| Compound | Space group | Case | Theory | Remark | Result | lab value |
|---|---|---|---|---|---|---|
| kotulskite (PdTe) | P63/mmc | - | r²SCAN | - | mean density of states in a window of roughly ±0.2 eV centred on E_F 0.491 states/eV per atom; mean carrier speed at the Fermi energy 5.917 10⁵ m/s; orientationally averaged unscreened plasma frequency 5.673 eV; basal-plane Drude plasma energy ħω_p 5.087 eV; Drude ħω_p (c-axis component) 6.694 eV; ρ_0λ averaged over transport directions 10.32 10⁻¹⁶ Ω m² | - |
| (001) rock-salt hafnium nitride surface | Fm-3m | 11.2 Å film | PBEsol | - | mean density of states in a window of roughly ±0.2 eV centred on E_F 0.317 states/eV per atom | - |
| TaNbC2 | P4/mmm | - | r²SCAN | - | mean density of states in a window of roughly ±0.2 eV centred on E_F 0.322 states/eV per atom; mean carrier speed at the Fermi energy 8.958 10⁵ m/s | - |
| Mo2RuCu | P4mm | - | LDA | - | mean density of states in a window of roughly ±0.2 eV centred on E_F 1.040 states/eV per atom; mean carrier speed at the Fermi energy 2.539 10⁵ m/s | - |
| TaNbP2 | Pmm2 | -2% biaxial strain in the (001) plane | PBEsol | doubtful | mean density of states in a window of roughly ±0.2 eV centred on E_F 0.114 states/eV per atom | - |
| V3Sb | Pm-3n | on the lattice of Nb3Sb | PBEsol | doubtful | mean density of states in a window of roughly ±0.2 eV centred on E_F 0.830 states/eV per atom | - |
| HfPt2Sn | Fm-3m | - | PBEsol+SOC | - | mean density of states in a window of roughly ±0.2 eV centred on E_F 0.520 states/eV per atom; mean carrier speed at the Fermi energy 6.286 10⁵ m/s | - |
| Zr2Ag | I4/mmm | - | r²SCAN | - | mean density of states in a window of roughly ±0.2 eV centred on E_F 0.529 states/eV per atom; mean carrier speed at the Fermi energy 4.374 10⁵ m/s; orientationally averaged unscreened plasma frequency 3.840 eV; basal-plane Drude plasma energy ħω_p 3.720 eV; Drude ħω_p (c-axis component) 4.070 eV; ρ_0λ averaged over transport directions 17.13 10⁻¹⁶ Ω m² | - |
| ZrNb2C3 | P-3m1 | on the lattice of TaNb2C3 | r²SCAN | - | mean density of states in a window of roughly ±0.2 eV centred on E_F 0.283 states/eV per atom; orientationally averaged unscreened plasma frequency 5.713 eV; basal-plane Drude plasma energy ħω_p 5.834 eV; Drude ħω_p (c-axis component) 5.462 eV; ρ_0λ averaged over transport directions 11.26 10⁻¹⁶ Ω m²; in-plane ρ_0 × λ (⊥ c) 10.85 10⁻¹⁶ Ω m² | - |
| gamma-TiCu | P4/nmm | - | BLYP+SOC | - | mean density of states in a window of roughly ±0.2 eV centred on E_F 0.608 states/eV per atom; mean carrier speed at the Fermi energy 3.803 10⁵ m/s | - |
| YMgGe | P63/mmc | on the lattice of YAuGe | r²SCAN | - | mean density of states in a window of roughly ±0.2 eV centred on E_F 0.487 states/eV per atom | - |
| TaVMoP3 | P3m1 | - | r²SCAN | - | mean density of states in a window of roughly ±0.2 eV centred on E_F 0.397 states/eV per atom; shear modulus (VRH average) 133.9 GPa; aggregate Young's modulus Y (VRH) 329.6 GPa; C11 313.9 GPa; C12 101.3 GPa; C13 156.4 GPa | - |
| Pt2Al3 | P-3m1 | at 20 GPa | PBE | - | mean density of states in a window of roughly ±0.2 eV centred on E_F 0.166 states/eV per atom | - |
| Na2In | I4/mcm | - | PBEsol+D3(BJ) | doubtful | mean density of states in a window of roughly ±0.2 eV centred on E_F 0.378 states/eV per atom | - |
| (11-20) scandium phosphide surface | P63/mmc | 7.4 Å film | PBE | - | mean density of states in a window of roughly ±0.2 eV centred on E_F 0.099 states/eV per atom | - |
| lutetium | P63/mmc | at 0.5 GPa | PBEsol | - | mean density of states in a window of roughly ±0.2 eV centred on E_F 1.572 states/eV per atom; mean carrier speed at the Fermi energy 3.376 10⁵ m/s; shear modulus (VRH average) 36.35 GPa; aggregate Young's modulus Y (VRH) 88.65 GPa; C11 102.7 GPa; C12 31.49 GPa | Lu (P63/mmc) at ambient pressure: C12 32 GPa (single crystal, ultrasonic); Lu (hcp, P63/mmc) at ambient pressure: shear modulus 27.2 GPa, Young's modulus 68.4 GPa, C11 88.96 GPa (single crystal, 147.4 K) |
| hexagonal close-packed silver | - | - | PBEsol | - | mean density of states in a window of roughly ±0.2 eV centred on E_F 0.279 states/eV per atom; mean carrier speed at the Fermi energy 12.89 10⁵ m/s; orientationally averaged unscreened plasma frequency 9.095 eV; basal-plane Drude plasma energy ħω_p 9.109 eV; Drude ħω_p (c-axis component) 9.067 eV; ρ_0λ averaged over transport directions 8.204 10⁻¹⁶ Ω m² | Ag (Fm-3m): plasma energy 9.1 eV (Drude model parameter), plasma energy 9 eV, plasma energy 9 eV (approximate, Drude plasma energy) |
| Ti2AlN | P63/mmc | +1.2% biaxial strain in the (0001) plane | WC | - | mean density of states in a window of roughly ±0.2 eV centred on E_F 0.468 states/eV per atom; energy relative to the unstrained structure 3.504 meV/atom; ⟨σ_∥⟩ (tension positive) 3.912 GPa | - |
| TiMo | Pm-3m | - | PBEsol | - | mean density of states in a window of roughly ±0.2 eV centred on E_F 1.675 states/eV per atom; mean carrier speed at the Fermi energy 4.299 10⁵ m/s; orientationally averaged unscreened plasma frequency 8.641 eV; ρ_0λ averaged over transport directions 3.654 10⁻¹⁶ Ω m² | - |
| TaGeSi | P4/nmm | on the lattice of WGeSi | WC | - | mean density of states in a window of roughly ±0.2 eV centred on E_F 0.258 states/eV per atom | - |
| TaMoN2 | P-6m2 | - | PBE | - | mean density of states in a window of roughly ±0.2 eV centred on E_F 0.472 states/eV per atom; mean carrier speed at the Fermi energy 4.614 10⁵ m/s | - |
| Nb2MoRu | P4/mmm | - | r²SCAN | - | mean density of states in a window of roughly ±0.2 eV centred on E_F 0.405 states/eV per atom; mean carrier speed at the Fermi energy 4.287 10⁵ m/s; shear modulus (VRH average) 98.62 GPa; aggregate Young's modulus Y (VRH) 260.0 GPa; C11 425.5 GPa; C12 153.3 GPa | - |
| β-lithium aluminide | Fd-3m | +2% biaxial strain in the (001) plane, other dimensions held | r²SCAN | - | mean density of states in a window of roughly ±0.2 eV centred on E_F 0.137 states/eV per atom; orientationally averaged unscreened plasma frequency 2.547 eV; basal-plane Drude plasma energy ħω_p 2.687 eV; Drude ħω_p (c-axis component) 2.242 eV; ρ_0λ averaged over transport directions 45.10 10⁻¹⁶ Ω m²; in-plane ρ_0 × λ (⊥ c) 41.17 10⁻¹⁶ Ω m² | - |
| inverse perovskite Sc3InC | - | - | PBE | doubtful | mean density of states in a window of roughly ±0.2 eV centred on E_F 0.152 states/eV per atom | - |